Co5In in Cmmm
functional: DFT-r2SCAN
E_hull: 138 meV per atom
cohesive energy E_c: 4.20 eV atom⁻¹
Fermi-level density of states: 0.85 per eV per atom
bare Sommerfeld coefficient: 12.06 mJ/(mol K²)
density: 9.02 g/cc

tetragonal Ti-Co-Pd compound TiCoPd₂ in P4/mmm, #123
functional: DFT-r2SCAN
E_hull: 83 meV per atom
cohesive energy E_c: 4.83 eV atom⁻¹
Fermi-level density of states: 0.46 per eV per atom
bare Sommerfeld coefficient: 4.32 mJ/(mol K²)
density: 9.59 g/cc

Sr4H2O3 in R-3m
functional: r2SCAN, harmonic, at constant volume
r²SCAN-calculated harmonic lattice heat capacity C_v at 298 K: 172.8 J/(mol K)

ZnAl8 in I4/mmm
functional: DFT-r2SCAN
E_hull: 19 meV per atom
cohesive energy E_c: 3.34 eV atom⁻¹
Fermi-level density of states: 0.32 per eV per atom
bare Sommerfeld coefficient: 6.75 mJ/(mol K²)
density: 3.29 g/cc

wurtzite-stannite Cu₂ZnSiSe₄
functional: DFT-r2SCAN
C_V,m at 50 K: 64.0 J/(mol K)
C_V,m at 100 K: 125.6 J/(mol K)
C_V,m at 200 K: 171.2 J/(mol K)
C_V,m at 298 K: 185.6 J/(mol K)
C_V,m at 600 K: 196.0 J/(mol K)
C_V,m at 1000 K: 198.4 J/(mol K)

Ru3S8 in R-3
functional: DFT-r2SCAN
E_hull: 84 meV per atom
cohesive energy E_c: 4.36 eV atom⁻¹
Fermi-level density of states: 0.50 per eV per atom
bare Sommerfeld coefficient: 12.9 mJ/(mol K²)
density: 5.08 g/cc

hexagonal lanthanum cobalt gallium sulfide (La₃CoGaS₇) in P6₃, #173
functional: DFT-r2SCAN
S_vib at 50 K: 42 J/(mol K)
S_vib at 100 K: 130 J/(mol K)
S_vib at 200 K: 281 J/(mol K)
S_vib at 298 K: 386 J/(mol K)
S_vib at 600 K: 587 J/(mol K)
S_vib at 1000 K: 738 J/(mol K)

K2NiF4-type Sr₂RuO₄, under 15 GPa pressure
functional: PBEsol+DMFT
linear specific heat coefficient γ: 14.119 mJ/(mol K²)
expt.: Sr2RuO4 (K2NiF4-type, I4/mmm) at ambient pressure: Sommerfeld coefficient 38.99 mJ/(mol K²) (specific heat)

ScMn3Pt4 in Pmma
functional: DFT-r2SCAN
E_hull: 40 meV per atom
cohesive energy E_c: 5.42 eV atom⁻¹
Fermi-level density of states: 0.39 per eV per atom
bare Sommerfeld coefficient: 7.36 mJ/(mol K²)
density: 13.25 g/cc
formation energy with SOC: -0.839 eV atom⁻¹

tetragonal Ca₂Pt₄GeSb₃ in P4̄m2, #115
functional: DFT-r2SCAN
E_hull: 90 meV per atom
cohesive energy E_c: 4.61 eV atom⁻¹
Fermi-level density of states: 0.49 per eV per atom
bare Sommerfeld coefficient: 11.7 mJ/(mol K²)
density: 9.94 g/cc
formation energy with SOC: -0.741 eV atom⁻¹

rhombohedral Sc₈GeP₃Se₄ in R3̄m, #166
functional: DFT-r2SCAN
E_hull: 6 meV per atom
cohesive energy E_c: 5.27 eV atom⁻¹
Fermi-level density of states: 0.36 per eV per atom
bare Sommerfeld coefficient: 13.8 mJ/(mol K²)
density: 4.39 g/cc

orthorhombic lanthanum ruthenium antimonide (LaRu₂Sb₂) in Fmmm, #69
functional: PBEsol+DMFT
linear specific heat coefficient γ: 7.790 mJ/(mol K²)

tetragonal Ti-Mn-Bi compound Ti₄MnBi₂ in I4/mcm, #140, double counting: fixed, bands: r2scan, kelvin: 600
functional: r2SCAN+DMFT at 600 K with a fixed double counting, paramagnetic
PM-state E_gap (DMFT): 0.0 eV
ratio of the DMFT effective mass to the band mass: 1.33
DMFT Sommerfeld coefficient per mole of formula units: 27.3 mJ/(mol K²)
expt.: Ti4MnBi2 (I4/mcm): band gap 0 eV (a metal, no gap), Sommerfeld coefficient 56.98 mJ/(mol K²) (above the magnetic order at 1.9 K, from 10 to 18 K, from the heat capacity, on a single crystal)

tetragonal Ti-Mn-Ir compound TiMnIr₂ in P4/mmm, #123
functional: DFT-r2SCAN
E_hull: 0.0 meV per atom
cohesive energy E_c: 6.32 eV atom⁻¹
Fermi-level density of states: 0.31 per eV per atom
bare Sommerfeld coefficient: 2.88 mJ/(mol K²)
density: 14.14 g/cc
formation energy with SOC: -0.771 eV atom⁻¹

tetragonal silver copper fluoride (AgCu₂F₄) in P4̄2m, #111, under 1 GPa pressure
functional: PBEsol+DMFT
linear specific heat coefficient γ: 63.049 mJ/(mol K²)

monoclinic tantalum titanium platinum selenide (TaTiPtSe₆) in Cm, #8, under 1 GPa pressure
functional: PBEsol+DMFT
linear specific heat coefficient γ: 12.285 mJ/(mol K²)

beta-MoSi2 in P6222
functional: DFT-r2SCAN
C_V,m at 50 K: 4.2 J/(mol K)
C_V,m at 100 K: 23.4 J/(mol K)
C_V,m at 200 K: 52.2 J/(mol K)
C_V,m at 298 K: 63.0 J/(mol K)
C_V,m at 600 K: 71.7 J/(mol K)
C_V,m at 1000 K: 73.5 J/(mol K)
expt.: MoSi2 (I4/mmm): heat capacity 63.9 J/(mol K) (298 K)

tetragonal iron scandium silicide (FeSc₂Si₂) in P4/mbm, #127
functional: PBEsol+DMFT
linear specific heat coefficient γ: 17.515 mJ/(mol K²)

monoclinic Ta-Nb-W-Mo compound Ta₂NbW₂Mo₄ in C2/m, #12
functional: PBEsol+DMFT
linear specific heat coefficient γ: 9.981 mJ/(mol K²)

orthorhombic scandium osmium carbide (Sc₃OsC₄) in Immm, #71
functional: DFT-r2SCAN
E_hull: 2 meV per atom
cohesive energy E_c: 6.88 eV atom⁻¹
Fermi-level density of states: 0.28 per eV per atom
bare Sommerfeld coefficient: 5.36 mJ/(mol K²)
density: 6.72 g/cc
formation energy with SOC: -0.548 eV atom⁻¹

tetragonal Y-Sc-Mg compound YSc₃Mg₁₂ in P4/mmm, #123
functional: DFT-r2SCAN
E_hull: 10 meV per atom
cohesive energy E_c: 2.34 eV atom⁻¹
Fermi-level density of states: 0.88 per eV per atom
bare Sommerfeld coefficient: 33.1 mJ/(mol K²)
density: 2.27 g/cc

hexagonal PaHCl₂ in P6₃/mmc, #194
functional: r2SCAN+rVV10
E_hull: 0.0 meV per atom
cohesive energy E_c: 4.56 eV atom⁻¹
Fermi-level density of states: 0.04 per eV per atom
bare Sommerfeld coefficient: 0.36 mJ/(mol K²)
density: 6.05 g/cc
formation energy with SOC: -1.584 eV atom⁻¹

orthorhombic Co-Rh-Ni-Ag compound Co₂Rh₂NiAg in Amm2, #38, in the Co₂Cu₂NiAg lattice
functional: PBEsol+DMFT
linear specific heat coefficient γ: 103.02 mJ/(mol K²)

monoclinic Sr-Cu-Au compound Sr₂CuAu in P2₁/m, #11
functional: DFT-r2SCAN
E_hull: 20 meV per atom
cohesive energy E_c: 3.16 eV atom⁻¹
Fermi-level density of states: 0.57 per eV per atom
bare Sommerfeld coefficient: 5.40 mJ/(mol K²)
density: 6.27 g/cc
formation energy with SOC: -0.444 eV atom⁻¹

amorphous As₂₅Se₃₀Si₄₅
functional: r2SCAN+rVV10
remark: a learned potential made the glass
phonon entropy S_ph (T = 300 K): 3.64 k_B per atom
energy of zero-point motion: 43.0 meV per atom

monoclinic Cd-Bi compound CdBi₂ in C2/m, #12
functional: r2SCAN+rVV10
E_hull: 91 meV per atom
cohesive energy E_c: 2.05 eV atom⁻¹
Fermi-level density of states: 0.49 per eV per atom
bare Sommerfeld coefficient: 3.45 mJ/(mol K²)
density: 9.86 g/cc
formation energy with SOC: 0.092 eV atom⁻¹

triclinic bismuth tantalum oxide (Bi₄Ta₂O₁₁) in P1̄, #2
functional: a learned potential, harmonic, at constant volume, without any electrons' part, on a structure that the potential relaxed and DFT didn't
MLIP harmonic C_V(298 K): 345 J/(mol K)
expt.: Bi4Ta2O11 (phase not stated): heat capacity 363.2 J/(mol K) (298.15 K)

tetragonal V-Pd-Ag compound VPd₁₂Ag₃ in P4/mmm, #123
functional: DFT-r2SCAN
E_hull: 25 meV per atom
cohesive energy E_c: 4.01 eV atom⁻¹
Fermi-level density of states: 1.07 per eV per atom
bare Sommerfeld coefficient: 40.3 mJ/(mol K²)
density: 11.27 g/cc

orthorhombic Ba-Sr-Zn compound Ba₂Sr₃Zn₂ in Cmmm, #65
functional: DFT-r2SCAN
E_hull: 25 meV per atom
cohesive energy E_c: 1.87 eV atom⁻¹
Fermi-level density of states: 1.03 per eV per atom
bare Sommerfeld coefficient: 16.94 mJ/(mol K²)
density: 3.70 g/cc

rhombohedral barium molybdenum telluride (BaMo₆Te₈) in R3̄, #148
functional: r2SCAN+rVV10
E_hull: 31 meV per atom
cohesive energy E_c: 4.39 eV atom⁻¹
Fermi-level density of states: 0.42 per eV per atom
bare Sommerfeld coefficient: 14.7 mJ/(mol K²)
density: 7.31 g/cc
formation energy with SOC: -0.502 eV atom⁻¹

orthorhombic yttrium zinc selenide (Y₂ZnSe) in Cmcm, #63
functional: DFT-r2SCAN
E_hull: 0.0 meV per atom
cohesive energy E_c: 4.29 eV atom⁻¹
Fermi-level density of states: 0.64 per eV per atom
bare Sommerfeld coefficient: 6.04 mJ/(mol K²)
density: 5.61 g/cc

monoclinic Ag-Zn-Ga compound AgZn₄Ga in C2/c, #15
functional: DFT-r2SCAN
E_hull: 103 meV per atom
cohesive energy E_c: 1.86 eV atom⁻¹
Fermi-level density of states: 0.25 per eV per atom
bare Sommerfeld coefficient: 3.54 mJ/(mol K²)
density: 7.67 g/cc